formula, space group, system, observed, theory, calculated energy gap [eV]
B₂S₄Sr, "Cc, #9", -, -, DFT-HSE06, 3.3
K₂O₇Si₂Sn₂, "P3̄m1, #164", -, -, DFT-r2SCAN, 2.8
Cu2IBr, P3m1, -, -, DFT-HSE06, 2.4
AgAuI₂, "I4/mcm, #140", -, -, DFT-PBEsol, 0.0
α-zirconium, -, -, "band gap = 0 eV (hexagonal, a metal, no gap)", DFT-r2SCAN, 0.0
zirconium disulfide (ZrS₂), "P4₂/nmc, #137", -, ZrS2 (P-3m1): band gap = 1.82 eV, DFT (LDA), 0.7
AlHfPd, "Pnma, #62", -, -, DFT-r2SCAN, 0.0
Ga₂Pt₄RhSi, "Pbam, #55", -, -, DFT-PBE, 0.0
thorium nitride fluoride (ThNF), "P4/nmm, #129", -, ThNF (R-3m): band gap = 3.0 eV (approximate experimental value), DFT-HSE06, 4.0
BiCs, "P4/mmm, #123", -, -, DFT (LDA), 0.0
BaScPd2, P4/nmm, -, -, DFT-r2SCAN, 0.0
AgNaPd, "F4̄3m, #216", -, -, DFT-r2SCAN, 0.0
F₄LuTl, "I4/mcm, #140", -, -, DFT-r2SCAN, 3.4
WC-type niobium nitride, "P6̄m2, #187", -2% axial strain in the [112̄0] direction, "unstrained NbN (phase not stated): band gap = 0 eV (a metal, no gap)", DFT-r2SCAN, 0.0
hexagonal CsMgCl3, P63/mmc, "+1% biaxial strain in the (0001) plane, other dimensions held", unstrained CsMgCl3 (P63/mmc): band gap = 8.5 eV, PBEsol+D3(BJ), 5.4
BaLi₂Sb₂, "I4/mmm, #139", -, -, DFT-HSE06, 0.3
LiO₄PRb₂, "Cmc2₁, #36", -, -, DFT-HSE06, 6.3
Ca₂NaSb, "R3̄m, #166", -, -, DFT-HSE06, 0.0
RuOs3Si4, R3, -, -, DFT-HSE06, 1.0
Be₂CaP₂, "P3̄m1, #164", -, -, WC, 0.7
ordered YSc₀.₅In₀.₅N₂, "P4mm, #99", -, -, MS2, 0.7
O₆Ra₃Sn, "Cmmm, #65", -, -, DFT-HSE06, 3.4
C₄ScTi₃, "Cmmm, #65", -, -, AM05+U, 0.0
Sn2GeSe3, P-3m1, -, -, RPBE, 0.0
w-boron nitride, "P6₃mc, #186", -, BN (phase not stated): band gap = 6.0 eV (indirect), GW (G0W0@PBEsol), 6.7
TlBiS2, R-3m, -, band gap = 0.4 eV, HSE06@PBE, 0.6
Bi₂O₆PdZn, "P2₁/c, #14", -, -, DFT-HSE06, 1.9
aluminum antimonide (AlSb), "F4̄3m, #216", -, band gap = 1.6 eV, SCAN, 1.4
AlCTi₂ MAX phase, -, -2% biaxial strain parallel to (0001), "unstrained AlCTi2 (MAX phase, P63/mmc): band gap = 0 eV (a metal, no gap)", DFT-PBEsol, 0.0
Na2ZrO3, C2/m, -, -, r²SCAN+rVV10, 5.0
2H-WSe2, P63/mmc, -, "band gap = 1.2 eV (2H, bulk, indirect)", DFT (LDA), 1.0
potassium borohydride (KBH₄), "P3m1, #156", start: r²SCAN, -, GW (G0W0@r²SCAN), 9.5